Computed values

- La4AuSn8 in Pmm2: r²SCAN shear modulus 32.7 GPa, Young's modulus E 82.6 GPa, Poisson's ratio (μ) 0.26, D_calc 7.48 g/cm^3, incompressibility K 57.1 GPa, elastic anisotropy index Aᵁ 0.67
- AuRbI3 in C2/m: vdW-DF-cx unit-cell edge length a 13.514 Å, b 7.964 Å, c-axis length 8.410 Å, unit cell parameter beta 119.74 degrees [observed: a = 13.447, b = 7.873, c = 8.767 Å (single crystal, 200 K, single-crystal X-ray diffraction, on the paper's own axes)]
- Zn3Hg2MgS6 in P3m1, at 2 GPa: GGA-PBEsol lowest zone-centre optic mode frequency (negative when imaginary) 19.22 cm^-1
- CsBr3 in Pnma: r2SCAN+rVV10 incompressibility 12 GPa
- In4Te2SeS in R3m, +2.25% biaxial strain in the (0001) plane, other dimensions held: r2SCAN+D3(BJ) strain energy 7.997 meV atom⁻¹, average of the two in-plane principal stresses (tension taken as positive) 1.712 GPa
- Al3InP3Sb in R3m: GFN1-xTB (tight binding) (remark: without LO-TO splitting) top zone-centre optical mode 455 cm^-1
- Cu4MgSc3 in R-3m: r²SCAN cell volume per atom 16.5 Å3/atom
- C2H4O2N2 in P21/c: r2SCAN+rVV10 stiffness coefficient c46 8.4 GPa
- Cd3Cs2Cl8 in C2/m: r2SCAN+rVV10 first-neighbor distance r(Cd–Cl) 2.60 Å, first-neighbor distance r(Cs–Cl) 3.34 Å
- Rh2NiSr2 in Cmce: r²SCAN first-neighbor distance r(Ni–Rh) 2.52 Å, first-neighbor distance r(Sr–Rh) 3.08 Å
- Cu2Ba in P6/mmm, spin-orbit: if heavy: r²SCAN r2SCAN resistivity of a square wire of width 8 nm at room temperature, including any spin-orbit correction 29.6 uOhm cm
- amorphous InGaZnO4, Se on In's site: HSE (remark: this method failed its lab check; a learned potential made the glass) SD of the (+2/+1) level above E_V over sites 0.28 eV